Simulation summary

La2Pd2Au [Cmmm]
functional: DFT-r2SCAN
heat of formation: -0.89 eV atom⁻¹

yttrium tungsten oxide YW2O6 [C2/m]
functional: r²SCAN+U
heat of formation: -2.51 eV atom⁻¹

Ti-Mo-Al compound Ti6MoAl5 [Cmmm]
functional: r²SCAN+rVV10+SOC
heat of formation: -0.37 eV atom⁻¹

CdGeTeO6 [P-31m]
functional: MACE-MPA-0 (machine-learned potential)
heat of formation: -1.28 eV atom⁻¹

NaAcPb2Se3S [Imm2]
functional: DFT-PBEsol
heat of formation: -1.13 eV atom⁻¹

Cu2MgSiSeS3 [Cm]
functional: DFT-r2SCAN
heat of formation: -0.80 eV atom⁻¹

Sn3Ge3Se2Te4 [Cm]
functional: DFT-PBEsol
heat of formation: -0.23 eV atom⁻¹

Ca2Ag3AuAl4 [P-4m2]
functional: DFT-r2SCAN
heat of formation: -0.34 eV atom⁻¹

rubidium magnesium chloride Rb2MgCl4 [I4/mmm]
functional: rSCAN
remark: doubtful: it includes the strain energy of another functional's geometry
heat of formation: -2.23 eV atom⁻¹

Ca2PI [P3m1]
functional: DFT (LDA)
heat of formation: -1.60 eV atom⁻¹

Sc-Ru-Ir-Al compound ScRuIrAl [F-43m]
functional: DFT-r2SCAN
heat of formation: -0.88 eV atom⁻¹

cerium vanadium oxide CeVO4 [I41/amd]
functional: r²SCANh
heat of formation: -3.32 eV atom⁻¹

Ti-Ir-Rh-In compound Ti3Ir2RhIn3 [P-62m]
functional: r²SCAN+SOC
remark: doubtful: it includes the strain energy of another functional's geometry
heat of formation: -0.60 eV atom⁻¹

Ag2HgSnSeS3 [Cm]
functional: r²SCAN+rVV10
heat of formation: -0.28 eV atom⁻¹

MnGeSi2N5 [Cm]
functional: DFT-r2SCAN
heat of formation: -0.69 eV atom⁻¹

Os-Al compound OsAl2 [I4/mmm]
functional: DFT-HSE06
heat of formation: -0.72 eV atom⁻¹

lithium manganese titanium fluoride LiMnTiF6 [P321]
functional: r²SCAN+U
heat of formation: -3.35 eV atom⁻¹

Ir-In compound Ir3In7 [Im-3m]
functional: DFT-r2SCAN
heat of formation: -0.26 eV atom⁻¹

V2Ru4ZnSn [P4/mmm]
functional: DFT-HSE06
heat of formation: -0.47 eV atom⁻¹

K2CaThS4 [P2/m]
functional: r²SCAN+rVV10
heat of formation: -2.10 eV atom⁻¹

Cu3Au-type PtCu3
functional: DFT-PBEsol
heat of formation: -0.13 eV atom⁻¹
measured: formation enthalpy = -43.19 kJ/mol (powder, direct synthesis calorimetry)

CaSn3O4 [P-62c]
functional: MACE-MPA-0 (machine-learned potential)
heat of formation: -1.73 eV atom⁻¹

calcium chromium sulfide CaCr6S8 [R-3]
functional: DFT-r2SCAN
heat of formation: -1.10 eV atom⁻¹

calcium bismuth hydride Ca2BiH [P4/nmm]
functional: DFT-r2SCAN
heat of formation: -0.95 eV atom⁻¹